Computed values

Formula & Space group & System & Functional & Remark & Result & measured \\
\hline
Ti$_{2}$PS$_{10}$ & P2$_{1}$2$_{1}$2, orthorhombic & - & r2SCAN+rVV10 & - & hole effective mass along b 3.5 mₑ; c-axis hole mass m$_{h}$,c 4.5 mₑ; hole effective mass along a 17 mₑ & - \\
Li3YBi2Se6 & C2/m & - & r²SCAN & - & V$_{zz}$ at the Y nucleus -0.24 ×10²¹ V/m²; η of the EFG at Y 0.24; V$_{zz}$ at the Bi nucleus 1.11 ×10²¹ V/m²; η of the EFG at Bi 0.27; abs(C$_{Q}$) for Bi 11.3 MHz; highest zero-field quadrupole resonance frequency of the Bi nuclei 1.87 MHz & - \\
K$_{3}$TlPa$_{2}$Se$_{6}$ & C2/m, monoclinic & - & r2SCAN+rVV10 shifted to the HSE06 gap & - & calculated absorption onset energy minus bandgap 0.34 eV; direct absorption onset at α = 10 μm⁻¹ 3.73 eV; α$_{dir}$(589 nm) 0.00 per μm; η$_{max}$ of an ideal 0.5 μm thick solar cell (direct transitions only) 12.5 % & - \\
Pd$_{3}$Au$_{2}$Zn & Cmmm, orthorhombic & - & r²SCAN & - & ω$_{p}$ 5.73 eV; root-mean-square Fermi velocity 8.79 ×10⁵ m/s; λ × ρ$_{0}$ 13.7 ×10⁻¹⁶ Ω m²; lowest Drude plasma frequency 5.65 eV; maximum Drude plasma frequency 5.82 eV; product of resistivity and electron mean free path along the most favourable axis 13.4 ×10⁻¹⁶ Ω m² & - \\
filled β-Mn-type Mo$_{3}$Re$_{2}$C & - & - & r²SCAN & - & interband contribution to ε$_{2}$ at 0.5 eV 101; interband contribution to ε$_{2}$ at 0.75 eV 88; interband contribution to ε$_{2}$ at 1 eV 76; interband contribution to ε$_{2}$ at 1.25 eV 56; interband contribution to ε$_{2}$ at 1.5 eV 41; interband contribution to ε$_{2}$ at 2 eV 34 & - \\
NaCuC$_{2}$ & P4/mmm, tetragonal & +1% biaxial strain in the (110) plane & GGA-PBEsol & doubtful & static dielectric constant 6.9 & - \\
Co$_{3}$B$_{7}$O$_{13}$I & R3c, rhombohedral & - & r2SCAN+U & - & electron occupation of the 3d subshell per cobalt atom 7.2; occupied Co 3d band centre relative to the VBM -2.65 eV; electron occupation of the 2p subshell per boron atom 1.1; occupied B 2p band centre relative to the VBM -6.07 eV; electron occupation of the 2p subshell per oxygen atom 5.0; occupied O 2p band centre relative to the VBM -3.89 eV & - \\
W2S3O3 & C2/m & - & LDA & doubtful: it includes the strain energy of another functional's geometry & formation energy from the elements -1.27 eV atom⁻¹ & - \\
monoclinic MnH2Se2O8 & P2_1/c & - & r2SCAN+U & - & energy above the convex hull 30 meV/atom; density 3.39 g/cm³ & - \\
Cs3Pt2Hg7 & I4/mmm & - & r2SCAN+rVV10 & with spin-orbit coupling & decomposition energy ΔE$_{d}$ (compound minus competing phases) 32 meV/atom & - \\
Sb$_{2}$CrS$_{6}$ & C2/m, monoclinic & - & rVV10 & without LO-TO splitting & highest-frequency Γ mode without LO–TO splitting 328 cm^-1 & - \\
CaBi2SnO6 & R3 & Ga substituting for Sn, 1 in 4 & MACE-MPA-0 (machine-learned potential) & - & energy of substitution 0.14 eV & - \\
tantalum pentoxide & Cmmm, orthorhombic & +1% biaxial strain in the (001) plane & LDA & - & calculated bandgap energy 2.12 eV & unstrained Ta2O5 (phase not stated): band gap 3.9 eV \\
BiCu$_{3}$O$_{4}$ & Pm-3n, cubic & - & r2SCAN+U & - & unscreened intraband plasma energy 1.94 eV; lowest plasmon frequency 1.10 eV; photon-energy span of the clear window above the plasmon 0.00 eV; total solar absorptance of an opaque surface 75 %; T$_{vis}$ of a 10 nm film 79 %; average imaginary part of the interband relative permittivity (800–2500 nm) 3.1 & - \\
TiIr$_{2}$ & C2/m, monoclinic & - & r²SCAN & - & 450 nm reflectance 62 %; 550 nm reflectance 60 %; 633 nm reflectance 58 %; 650 nm reflectance 57 % & - \\
Ba$_{7}$Al$_{4}$Ge$_{9}$ & Fmm2, orthorhombic & - & r²SCAN & - & incompressibility 41 GPa & - \\
CoAlOsO$_{6}$ & P-31c, trigonal & - & r2SCAN+U & - & cell volume per atom 10.1 Å^3/atom & - \\
ZrPtGe(001) [Pnma]/WSe$_{2}$(0001) [P6$_{3}$/mmc] & - & - & r2SCAN+rVV10 & - & minimum atom–atom distance between film and substrate 2.60 Å; interface dipole 0.35 eV & - \\
bilayer ZrBr & - & - & r2SCAN+rVV10 & - & work of separation W$_{sep}$ 0.279 J/m^2; tangential stiffness 10.6 GPa/nm; spacing between the closest atomic planes of the two layers 3.28 Å & - \\
Ca$_{2}$Pd$_{3}$Bi$_{5}$ & Cmc2$_{1}$, orthorhombic & - & r2SCAN+rVV10 & - & Pd–Bi nearest-neighbor distance 2.74 Å; Ca–Pd nearest-neighbor distance 3.03 Å; Ca–Bi nearest-neighbor distance 3.28 Å & - \\
LaCoSb$_{2}$ & P4/nmm, tetragonal & - & r²SCAN & - & lattice parameter along the a axis 4.430 Å; lattice parameter c 10.08 Å & - \\
Co$_{4}$Be$_{3}$B & P4/mmm, tetragonal & - & r²SCAN & the magnetic order is undecided & largest atom-resolved magnetic moment 0.46 μB; magnetisation μ$_{0M}$ 0.00 T; magnitude of the spin polarisation of the Fermi-level density of states 0.00 %; energy gain of the FM state over the most stable alternative spin configuration -2 meV per magnetic atom & - \\
Ba$_{5}$In$_{2}$As & I4/mcm, tetragonal & - & r²SCAN & - & electron occupation of the 5p subshell per barium atom 6.0; occupied Ba 5p band centre relative to E$_{F}$ -14.35 eV; electron occupation of the 5s subshell per indium atom 1.5; occupied In 5s band centre relative to E$_{F}$ -4.98 eV; electron occupation of the 5p subshell per indium atom 3.2; occupied In 5p band centre relative to E$_{F}$ -0.91 eV & - \\
BaPd5Ge3 & Cmcm & - & r²SCAN & - & ω$_{p}$ 3.15 eV; root-mean-square Fermi velocity 4.23 ×10⁵ m/s; λ × ρ$_{0}$ 22.4 ×10⁻¹⁶ Ω m²; lowest Drude plasma frequency 2.71 eV; maximum Drude plasma frequency 3.67 eV; product of resistivity and electron mean free path along the most favourable axis 17.9 ×10⁻¹⁶ Ω m² & - \\
ZnSeO$_{3}$·H$_{2}$O & P2$_{1}$/c, monoclinic & - & r2SCAN+rVV10 & - & cell volume per atom 10.8 Å^3/atom & - \\
ordered In$_{0.5}$Ga$_{0.5}$P & P3m1, trigonal & 3 + 3 superlattice & GFN1-xTB (tight binding) & - & cell volume per atom 24.2 Å^3/atom & - \\
PuMnAl$_{2}$ & Cmcm, orthorhombic & - & r²SCAN & - & cell volume per atom 17.9 Å^3/atom & - \\
Pd$_{2}$S$_{3}$ & Pmmn, orthorhombic & - & vdW-DF3-opt2 & - & density 4.87 g/cm³; decomposition energy ΔE$_{d}$ (compound minus competing phases) 77 meV/atom; density of states at the Fermi energy 0.04 per eV per atom & - \\
ScB9N & R-3m & - & r²SCAN & - & real part of the dielectric constant at a wavelength of 633 nm 5.0; imaginary part of the dielectric constant at a wavelength of 633 nm 2.3 & - \\
rutile TiO2 & P42/mnm & Al on Ti's site next to Nb on Ti's site & HSE & sensitive to the host's soft mode & M$_{tot}$ (q = +2) 2 μB; M$_{tot}$ (q = +1) 1 μB; M$_{tot}$ (q = 0) 0 μB; M$_{tot}$ (q = -1) 1 μB & - \\
BaHgS2 & Pmc21 & - & AM05 & - & lattice parameter along the a axis 4.220 Å; lattice parameter b 14.327 Å; lattice parameter c 7.325 Å & a = 4.217, b = 14.409, c = 7.335 Å (296 K, diffraction, on the paper's own axes) \\
Mg$_{3}$Pd & P6$_{3}$/mmc, hexagonal & - & r²SCAN & - & net magnetization 0.00 μB/atom & - \\